Reported measurements

PrMnO3 (Pnma, Z = 4, diffraction) | measured | unit cell volume 243.1 Å³, or 12.15 Å³ per atom